Calculated properties

## orthorhombic NiAlSi (space group Pnma)
r²SCAN results
shear modulus: 66.5 GPa
modulus of elasticity in tension: 174 GPa
negative ratio of transverse to axial strain: 0.31
crystallographic density D$_{x}$: 4.58 g/cm³
bulk modulus: 150 GPa
elastic anisotropy index Aᵁ: 0.16

## WP2 (space group Cmc21)
r²SCAN results
shear modulus: 144 GPa
modulus of elasticity in tension: 348 GPa
negative ratio of transverse to axial strain: 0.21
crystallographic density D$_{x}$: 9.20 g/cm³
bulk modulus: 197 GPa
elastic anisotropy index Aᵁ: 0.12
experiment: density = 9.17 g/cm³ (MoP2 type), bulk modulus = 234 GPa (equation-of-state fit to compression data)

## LiAlSe2 (space group Pna21)
r2SCAN+rVV10 results
shear modulus: 19 GPa
modulus of elasticity in tension: 51 GPa

## tetragonal Ta$_{2}$RuPdSn$_{2}$ (space group I$\bar{4}$2d)
r²SCAN results
shear modulus: 70.7 GPa
modulus of elasticity in tension: 186 GPa
negative ratio of transverse to axial strain: 0.32
crystallographic density D$_{x}$: 11.3 g/cm³
bulk modulus: 171 GPa
elastic anisotropy index Aᵁ: 0.05

## Zn3WN4 (space group Pmn21)
r²SCAN results
shear modulus: 67 GPa
modulus of elasticity in tension: 176 GPa

## Cs2AuHg (space group Amm2)
r²SCAN results
shear modulus: 6 GPa
modulus of elasticity in tension: 14 GPa

## monoclinic Ca$_{2}$UO$_{5}$ (space group P2$_{1}$/c)
r²SCAN results
shear modulus: 36.1 GPa
modulus of elasticity in tension: 96.7 GPa
negative ratio of transverse to axial strain: 0.34
crystallographic density D$_{x}$: 5.67 g/cm³
bulk modulus: 99.0 GPa
elastic anisotropy index Aᵁ: 1.3
experiment: density = 5.55 g/cm³ (294.65 K)

## Ti4Ta2C5 (space group C2/m)
r²SCAN results
shear modulus: 170 GPa
modulus of elasticity in tension: 409 GPa

## orthorhombic Ca$_{4}$Zn$_{3}$Si (space group Pmm2)
r²SCAN results
shear modulus: 23.5 GPa
modulus of elasticity in tension: 58.7 GPa
negative ratio of transverse to axial strain: 0.25
crystallographic density D$_{x}$: 3.10 g/cm³
bulk modulus: 38.7 GPa
elastic anisotropy index Aᵁ: 0.27

## tetragonal Mg$_{2}$Ag$_{6}$Sb (space group P4$_{2}$/mnm)
r²SCAN results
shear modulus: 28 GPa
modulus of elasticity in tension: 76 GPa

## rhombohedral Sc$_{4}$PdCu$_{2}$Al (space group R$\bar{3}$m)
r²SCAN results
shear modulus: 40.4 GPa
modulus of elasticity in tension: 106 GPa
negative ratio of transverse to axial strain: 0.32
crystallographic density D$_{x}$: 5.12 g/cm³
bulk modulus: 96.4 GPa
elastic anisotropy index Aᵁ: 0.63

## orthorhombic Bi$_{3}$IrO$_{7}$ (space group Cmcm)
r²SCAN results
shear modulus: 66.1 GPa
modulus of elasticity in tension: 173 GPa
negative ratio of transverse to axial strain: 0.31
crystallographic density D$_{x}$: 10 g/cm³
bulk modulus: 150 GPa
elastic anisotropy index Aᵁ: 0.07

## rhombohedral Ge$_{2}$TeI$_{2}$ (space group R$\bar{3}$m)
r2SCAN+rVV10 results
shear modulus: 15 GPa
modulus of elasticity in tension: 37 GPa

## monoclinic Sc$_{4}$GeSe$_{3}$ (space group C2/m)
r²SCAN results
shear modulus: 54 GPa
modulus of elasticity in tension: 134 GPa

## tetragonal Nb$_{2}$Rh$_{2}$GaSb (space group I$\bar{4}$2d)
r²SCAN results
shear modulus: 71.5 GPa
modulus of elasticity in tension: 189 GPa
negative ratio of transverse to axial strain: 0.32
crystallographic density D$_{x}$: 8.68 g/cm³
bulk modulus: 175 GPa
elastic anisotropy index Aᵁ: 0.10

## hexagonal Zr$_{3}$Ti$_{2}$Si$_{3}$ (space group P6$_{3}$/mcm)
r²SCAN results
shear modulus: 97.1 GPa
modulus of elasticity in tension: 236 GPa
negative ratio of transverse to axial strain: 0.22
crystallographic density D$_{x}$: 5.37 g/cm³
bulk modulus: 138 GPa
elastic anisotropy index Aᵁ: 0.16

## monoclinic BeSnAsP (space group Cc)
r²SCAN results
shear modulus: 51 GPa
modulus of elasticity in tension: 124 GPa

## Al8Cu4Pr (space group #139)
r²SCAN results
shear modulus: 72.0 GPa
modulus of elasticity in tension: 177 GPa
negative ratio of transverse to axial strain: 0.23
crystallographic density D$_{x}$: 5.09 g/cm³
bulk modulus: 111 GPa
elastic anisotropy index Aᵁ: 0.01

## monoclinic Sr$_{3}$PdGa$_{10}$O$_{20}$ (space group C2/m)
r²SCAN results
shear modulus: 51.1 GPa
modulus of elasticity in tension: 133 GPa
negative ratio of transverse to axial strain: 0.30
crystallographic density D$_{x}$: 5.24 g/cm³
bulk modulus: 106 GPa
elastic anisotropy index Aᵁ: 0.43

## Fe2CoB2 (space group P4/mbm)
r²SCAN results
shear modulus: 156 GPa
modulus of elasticity in tension: 386 GPa

## Sr2CuGaO3S (space group P4/nmm)
r²SCAN results
shear modulus: 58.7 GPa
modulus of elasticity in tension: 148 GPa
negative ratio of transverse to axial strain: 0.26
crystallographic density D$_{x}$: 5.50 g/cm³
bulk modulus: 103 GPa
elastic anisotropy index Aᵁ: 0.29

## CaF6InMo (space group #163)
r2SCAN+U results
shear modulus: 9.3 GPa
modulus of elasticity in tension: 25.2 GPa
negative ratio of transverse to axial strain: 0.36
crystallographic density D$_{x}$: 3.64 g/cm³
bulk modulus: 21.8 GPa
elastic anisotropy index Aᵁ: 1.8

## tetragonal LaMn$_{2}$B$_{2}$ (space group I4/mmm)
r²SCAN results
shear modulus: 61.0 GPa
modulus of elasticity in tension: 156 GPa
negative ratio of transverse to axial strain: 0.28
crystallographic density D$_{x}$: 6.17 g/cm³
bulk modulus: 114 GPa
elastic anisotropy index Aᵁ: 0.37

## Mg2VO3(PO4) (space group Cm)
r²SCAN results
shear modulus: 52.8 GPa
modulus of elasticity in tension: 137 GPa
negative ratio of transverse to axial strain: 0.30
crystallographic density D$_{x}$: 3.24 g/cm³
bulk modulus: 111 GPa
elastic anisotropy index Aᵁ: 0.49

## orthorhombic KAgS (space group Pnma)
r2SCAN+rVV10 results
shear modulus: 6 GPa
modulus of elasticity in tension: 17 GPa

## trigonal ZrCrAs$_{2}$ (space group P$\bar{3}$m1)
r²SCAN results
shear modulus: 70.3 GPa
modulus of elasticity in tension: 173 GPa
negative ratio of transverse to axial strain: 0.23
crystallographic density D$_{x}$: 6.48 g/cm³
bulk modulus: 106 GPa
elastic anisotropy index Aᵁ: 0.53

## orthorhombic SiSe$_{2}$
r2SCAN+rVV10 results
shear modulus: 7 GPa
modulus of elasticity in tension: 18 GPa

## MgCrTeO6 (space group P-31c)
r²SCAN results
shear modulus: 109 GPa
modulus of elasticity in tension: 274 GPa
negative ratio of transverse to axial strain: 0.25
crystallographic density D$_{x}$: 5.43 g/cm³
bulk modulus: 185 GPa
elastic anisotropy index Aᵁ: 0.44

## trigonal Mg$_{3}$Pd$_{4}$Ga$_{2}$ (space group P$\bar{3}$m1)
r²SCAN results
shear modulus: 26.3 GPa
modulus of elasticity in tension: 73.3 GPa
negative ratio of transverse to axial strain: 0.39
crystallographic density D$_{x}$: 7.64 g/cm³
bulk modulus: 113 GPa
elastic anisotropy index Aᵁ: 17

## Na3Cu2SbO6 (space group C2/m)
r²SCAN results
shear modulus: 59.5 GPa
modulus of elasticity in tension: 148 GPa
negative ratio of transverse to axial strain: 0.24
crystallographic density D$_{x}$: 5.09 g/cm³
bulk modulus: 86.6 GPa
elastic anisotropy index Aᵁ: 0.94

## CaPdIn2 (space group Cmcm)
r²SCAN results
shear modulus: 30 GPa
modulus of elasticity in tension: 77 GPa

## rhombohedral TlYbS$_{2}$ (space group R$\bar{3}$m)
r²SCAN results
shear modulus: 27.2 GPa
modulus of elasticity in tension: 68.8 GPa
negative ratio of transverse to axial strain: 0.26
crystallographic density D$_{x}$: 7.24 g/cm³
bulk modulus: 48.5 GPa
elastic anisotropy index Aᵁ: 0.51